DFT results

Task: estimate the DFT-r2SCAN result for orthorhombic Rb2ZnSi2O6 (space group #20).
Answer: computed minimum direct band gap 4.76 eV

Q: What does DFT-r2SCAN give for Ag3RhF6 (space group C2/m)?
A: The computed minimum direct band gap is 1.17 eV.

Experimentally, MoO3 (Pnma) has a band gap of 3.2 eV (orthorhombic alpha-MoO3) and a density of 4.71 g/cm³ (molybdite, 299 K, X-ray density). Experimentally, MoO3 (orthorhombic alpha-MoO3, Pnma) has a smallest direct gap of 3.2 eV (nanostructure, diffuse reflectance spectroscopy).
Q: What does HSE06+D3 give for alpha-MoO3 (space group Pnma)?
A: The computed minimum direct band gap is 4.42 eV, the bandgap calculated with spin–orbit coupling (SOC) is 3.44 eV, the theoretical density is 4.75 g cm⁻³ and the decomposition energy (negative if stable) is 58 meV per atom.

Q: What does DFT-HSE06 give for CeInSe2 (space group R-3m)?
A: The computed minimum direct band gap is 1.66 eV.

Q: What does GW (G₀W₀@r2SCAN) give for corundum-type Mg4Ta2O9 (space group P-3c1)?
A: The computed minimum direct band gap is 6.94 eV, the quasiparticle weight at the valence band maximum is 0.79, the quasiparticle renormalization factor Z at the CBM is 0.83, the bandgap calculated with spin–orbit coupling (SOC) is 6.88 eV and the computed minimum direct band gap with spin-orbit coupling is 6.88 eV.

Q: What does DFT-HSE06 give for trigonal Gd2SiBr2 (space group #164)?
A: The computed minimum direct band gap is 0.37 eV.

Task: estimate the DFT-HSE06 result for monoclinic C9H13ClCuN2O3 (space group #4).
Answer: computed minimum direct band gap 3.87 eV

Q: What does DFT-r2SCAN give for K3IO5 (space group P4/nmm)?
A: The computed minimum direct band gap is 2.03 eV and the bandgap calculated with spin–orbit coupling (SOC) is 2.04 eV.

Task: estimate the DFT-HSE06 result for monoclinic BiGaCrO5 (space group #15).
Answer: computed minimum direct band gap 0.90 eV

Task: estimate the DFT-HSE06 result for orthorhombic ScSbS3 (space group #62).
Answer: computed minimum direct band gap 2.25 eV, theoretical density 3.68 g cm⁻³ and decomposition energy (negative if stable) -2 meV per atom

Task: estimate the DFT-HSE06 result for monoclinic FrNiNbO2F4 (space group #5).
Answer: computed minimum direct band gap 4.61 eV and bandgap calculated with spin–orbit coupling (SOC) 4.53 eV

Q: What does r2SCANh give for calcite-type VBO3 (space group R-3c)?
A: The computed minimum direct band gap is 1.96 eV.

Task: estimate the DFT-HSE06 result for tetragonal Cs4HTeI (space group #107).
Answer: computed minimum direct band gap 2.90 eV, bandgap calculated with spin–orbit coupling (SOC) 2.67 eV and computed minimum direct band gap with spin-orbit coupling 2.67 eV

In the lab, AgF (Fm-3m) shows a smallest direct gap of 4.63 eV (single crystal, direct transition at zone centre). In the lab, AgF (phase not stated) shows a band gap of 2.8 eV (single crystal, indirect).
Task: estimate the DFT-HSE06 result for orthorhombic argentous fluoride (space group #59).
Answer: computed minimum direct band gap 2.30 eV, bandgap calculated with spin–orbit coupling (SOC) 0.98 eV and computed minimum direct band gap with spin-orbit coupling 2.21 eV

Task: estimate the DFT-r2SCAN result for K2LiAl3F12 (space group R-3m).
Answer: computed minimum direct band gap 7.84 eV

Task: estimate the DFT-HSE06 result for CaPdF6 (space group R-3).
Answer: computed minimum direct band gap 4.51 eV

Task: estimate the DFT-HSE06 result for hexagonal RbAg5S3 (space group #190).
Answer: computed minimum direct band gap 1.29 eV and bandgap calculated with spin–orbit coupling (SOC) 1.24 eV

Task: estimate the DFT-HSE06 result for orthorhombic K2MgTe2 (space group #72).
Answer: computed minimum direct band gap 3.41 eV and bandgap calculated with spin–orbit coupling (SOC) 3.16 eV

Task: estimate the DFT-HSE06 result for monoclinic Cd2Sn3O8 (space group #12).
Answer: computed minimum direct band gap 2.91 eV, bandgap calculated with spin–orbit coupling (SOC) 2.91 eV and computed minimum direct band gap with spin-orbit coupling 2.91 eV

Task: estimate the r2SCAN+rVV10 result for monoclinic Cs2SmYS4 (space group #10) (remark: 4f levels left out).
Answer: computed minimum direct band gap 2.41 eV

Q: What does DFT-HSE06 give for monoclinic trinickel bis(arsenate)?
A: The computed minimum direct band gap is 4.33 eV.

Task: estimate the r2SCAN+U result for monoclinic RaCoTeO6 (space group #5).
Answer: computed minimum direct band gap 1.93 eV and bandgap calculated with spin–orbit coupling (SOC) 1.91 eV

Task: estimate the DFT-HSE06 result for monoclinic Eu2MgVO6 (space group #12).
Answer: computed minimum direct band gap 0.61 eV

Task: estimate the DFT-HSE06 result for rhombohedral ZrTiRu2Rh2Al2 (space group #160).
Answer: computed minimum direct band gap 0.36 eV, theoretical density 8.64 g cm⁻³ and decomposition energy (negative if stable) 13 meV per atom